As measured, CeMnAsO (P4/nmm) has an ordered moment of 3.32 μB (for Mn, 2 K, neutron powder diffraction). CeMnAsO (P4/nmm) was studied in r2SCAN meta-GGA, where its largest atomic moment equals 3.86 μB and its magnetisation equals 0.00 T. TiNb2Ru3 (P4/mmm) was studied in PET-OMAD-S (machine-learned potential), where its elastic constant C44 equals 72.24 GPa, its Poisson's ratio (Hill average) equals 0.366, its longitudinal speed of sound in a polycrystal equals 5.686 km/s, its transverse speed of sound in a polycrystal equals 2.612 km/s and its elastic Debye temperature equals 355.4 K.